Xenon (Xe)
Atomic electron affinity: no stable anion

Hafnium (Hf)
Atomic electron affinity: 17 kJ/mol

Hydrogen (H)
Atomic electron affinity: 73 kJ/mol

Vanadium (V)
Atomic electron affinity: 51 kJ/mol

Rubidium (Rb)
Atomic electron affinity: 47 kJ/mol

Magnesium (Mg)
Atomic electron affinity: no stable anion